First-principles data

formula & space group & measured & theory & volume per atom [Å^3/atom] \\
\hline
cubic Hf$_3$TaC$_4$ & Pm-3m & - & DFT-r2SCAN & 12 \\
tetragonal NbTa$_2$C$_3$ & I4/mmm & - & DFT-PBEsol & 11 \\
cubic La$_2$AgIn & Fm-3m & - & DFT-r2SCAN & 30 \\
orthorhombic AuI & Cmme & AuI (P42/ncm): volume = 32.48 Å³/atom (diffraction) & DFT-r2SCAN & 35 \\
AlCl2F & #12 & - & optB86b-vdW & 20 \\
Ni3Hf2S2 & R-3m & - & PET-OMat-S (machine-learned potential) & 15 \\
orthorhombic Cu$_2$SiSe$_3$ & Imm2 & - & DFT-r2SCAN & 21 \\
orthorhombic LuBS$_3$ & Pna2$_1$ & - & DFT-r2SCAN & 19 \\